Computed values

Crystal; Symmetry; System; measured; Method; Result
chalcopyrite CdGeAs2; I-42d; on the r2SCAN+rVV10 structure; band gap = 0.57 eV; evGW0; theoretical energy gap 0.47 eV
triclinic Gd3AgO6; P-1, triclinic; -; -; r2SCAN; "mean net atomic charge of Ag from Bader analysis 1.13 e; mean net atomic charge of Gd from Bader analysis 2.15 e; mean net atomic charge of O from Bader analysis -1.26 e"
huntite-type YbAl3(BO3)4; -; temperature: 300 K; -; r2SCAN; "lattice thermal conductivity (k_L) 5.8 W/mK; lattice contribution to thermal conductivity in the isotopically pure limit 5.9 W/mK; lattice thermal conductivity κ_L for 100 nm grains 5.1 W/mK; phonon thermal diffusivity 2.1 mm²/s; isochoric heat capacity per unit volume 2.72 MJ/(m³ K); anharmonic phonon linewidth as a percentage of phonon frequency (weighted by heat capacity) 1.5"
tetragonal BeGaAlSe4; I-4, tetragonal; -; -; BEEF-vdW; enthalpy of formation -0.75 eV/atom
Na3PuHf2Te6; C2/m; -; -; r2SCAN+rVV10; "abs(m_spin) on Pu (SOC) 5.03 μ_B; abs(m_spin) on Hf (SOC) 0.37 μ_B"
monoclinic Ba2Cu2ZrS5; C2/m, monoclinic; -; -; a photodiode's simulation (drift-diffusion, with HSE06's gap and AMSET on r2SCAN's bands); "photodiode cut-off frequency 1.07 GHz; bandwidth-efficiency product 1.07 GHz; saturation current density J_sat 140.6 A/cm²; quantum efficiency at a wavelength of 248 nm 100 %"
monoclinic Ti3NbAl8; Cm, monoclinic; -; -; PBEsol; theoretical energy gap 0.00 eV
rhombohedral NaCuF2; R-3m, rhombohedral; -; -; SevenNet-l3i5 (machine-learned potential); lowest optical phonon frequency at Γ (imaginary shown as negative) 117.7 cm-1